How well do first-principles methods describe zircon-type LuPO4?

### C44
| source | value | notes |
|---|---|---|
| HSE06+D3 | 87.6 GPa | calculated |
| rev-vdW-DF2 | 81.7 GPa | calculated |
| GGA-PBE | 76.4 GPa | calculated |
| GGA-PBEsol | 81.57 GPa | calculated |
| AM05 | 79.7 GPa | calculated |
| revPBE+D3 | 81 GPa | calculated |
| LAK | 87 GPa | calculated |
| PBE0 | 83.4 GPa | calculated |
| HSE | 83.2 GPa | calculated |
| r²SCAN | 86.6 GPa | calculated |
| r2SCAN+rVV10 | 88.4 GPa | calculated |
| PET-OMAD-S (machine-learned potential) | 51.26 GPa | calculated |
| vdW-DF-cx | 82.6 GPa | calculated |
| DFT-LDA | 87 GPa | calculated |
| measured | 84.6 GPa | Brillouin scattering |

### Entropy at 300 K
| source | value | notes |
|---|---|---|
| GGA-PBEsol | 99.42 J/(K mol LuPO4) | calculated |
| r²SCAN | 96 J/(K mol LuPO4) | calculated |
| PET-OMAD-S (machine-learned potential) | 110.9 J/(K mol LuPO4) | calculated |
| measured | 99.72 J/(mol K) | standard entropy, 298.15 K, adiabatic calorimetry |

### Volume
| source | value | notes |
|---|---|---|
| SevenNet-l3i5 (machine-learned potential) | 11.59 Å³/atom | calculated |
| GGA-PBEsol | 11.45 Å³/atom | calculated |
| DFT-LDA | 11.14 Å³/atom | calculated |
| HSE | 11.56 Å³/atom | calculated |
| BEEF-vdW | 11.91 Å³/atom | calculated |
| vdW-DF | 12.1 Å³/atom | calculated |
| r²SCAN | 11.46 Å³/atom | calculated |
| vdW-DF3-opt2 | 11.55 Å³/atom | calculated |
| PBE0 | 11.55 Å³/atom | calculated |
| optB86b-vdW | 11.58 Å³/atom | calculated |
| B3LYP | 11.79 Å³/atom | calculated |
| rev-vdW-DF2 | 11.58 Å³/atom | calculated |
| PBEsol+D3(BJ) | 11.28 Å³/atom | calculated |
| revPBE | 12.12 Å³/atom | calculated |
| measured | 11.40 Å³/atom | diffraction |
| measured | 11.44 Å³/atom | 298 K, diffraction |